Experiment gives GaLaOS2 (Pbcm) a band gap of 3.0 eV (diffuse reflectance). We ran HSE06 hybrid DFT on GaLaOS2 in Pbcm and found that its computed bandgap energy is 3.04 eV.

When Ba4Te2SeS in P2/m is calculated with r2SCAN with spin–orbit coupling, the ratio of electrical conductivity to relaxation time along the highest-conductivity axis at 900 K without doping is 0.00016 ×10¹⁸ per Ω m s, the electrical conductivity divided by relaxation time (undoped, second-best conducting axis, 900 K) is 0.00016 ×10¹⁸ per Ω m s and the σ/τ (no doping, third principal direction, T = 900 K) is 0.00013 ×10¹⁸ per Ω m s.